DFT results

- zinc beryllium telluride (ZnBe3Te4) [Pmn21, #31]: HSE06+D3 atomic volume 22.7 Å3/atom
- Fe2Co [I4/mmm]: hybrid DFT (HSE06) atomic volume 12.0 Å3/atom
- hafnium gallium tin nitride (Hf4GaSnN2) [P-6m2, #187]: DFT (r2SCAN) atomic volume 16.0 Å3/atom
- Ge5SSe3Te [R3m, #160], under 6 GPa pressure: HSEsol+SOC atomic volume 20.3 Å3/atom
- Ge7Si3 [R3m, #160]: DFT (r2SCAN) atomic volume 21.9 Å3/atom
- zirconium aluminum nitride (Zr3AlN) [Cmcm, #63], uniaxial [001] strain of +3%: DFT (r2SCAN) atomic volume 17.8 Å3/atom
- Cs2SeI4 [I4/mmm]: DFT (r2SCAN) atomic volume 52.8 Å3/atom
- calcium palladium phosphide (Ca3Pd4P4) [Pmmm, #47]: DFT (r2SCAN) atomic volume 18.2 Å3/atom
- scheelite-type barium molybdate [I41/a, #88]: r2SCAN+rVV10 atomic volume 16.4 Å3/atom [experiment: volume = 16.67 Å³/atom (298 K, diffraction)]
- Al5P2AsSb2 [Imm2, #44], under 3 GPa pressure: MACE-MPA-0+D3(BJ) (machine-learned potential) atomic volume 22.9 Å3/atom
- C16H16CuO4 [P-1, #2]: r2SCAN+rVV10 atomic volume 9.2 Å3/atom
- Y-Ru-In compound Y2Ru2In [P4/mbm, #127]: DFT (r2SCAN) atomic volume 21.2 Å3/atom
- lanthanum cobalt chloride (La7CoCl12) [R-3, #148]: r2SCAN+rVV10 atomic volume 33.1 Å3/atom
- BaRh3Ge2 [P6/mmm]: DFT (r2SCAN) atomic volume 18.3 Å3/atom
- Zr-Rh-Ni-Cu compound ZrRhNiCu [Pmmm, #47], uniaxial [001] strain of +4.5%: SG4 atomic volume 14.1 Å3/atom
- lead cadmium tin selenide (PbCd2SnSe4) [Pmmm, #47]: DFT (r2SCAN) atomic volume 25.6 Å3/atom
- C5H10N2O7P2 [P-1]: HSE06+D3 atomic volume 8.9 Å3/atom [experiment: volume = 9.14 Å³/atom (298 K, diffraction)]
- cesium rubidium lanthanum bromide (Cs2RbLaBr6) [P21/c, #14]: r2SCAN+rVV10 atomic volume 42.3 Å3/atom
- MgZr3 [I4/mmm], -1.5% biaxial strain in the (001) plane: r2SCAN+D3(BJ) atomic volume 21.7 Å3/atom
- C14H20Cl2N2Na2O7S2 [C2]: r2SCAN+rVV10 atomic volume 10.0 Å3/atom
- cesium gallium cadmium chloride (CsGaCdCl6) [P312, #149]: PBEsol+D3(BJ) atomic volume 30.0 Å3/atom
- SnIn2BeAs2P2 [C2, #5], under 2 GPa pressure: DFT-PBEsol atomic volume 22.9 Å3/atom
- SnGeSi [C2/m, #12], -2.4% (100) biaxial strain: hybrid DFT (HSE06) atomic volume 24.5 Å3/atom
- C12H14Ru [P212121, #19], under 1.5 GPa pressure: HSE06+D3(BJ) atomic volume 7.7 Å3/atom [experiment: C12H14Ru (P212121) at ambient pressure: volume = 8.68 Å³/atom (100 K, diffraction)]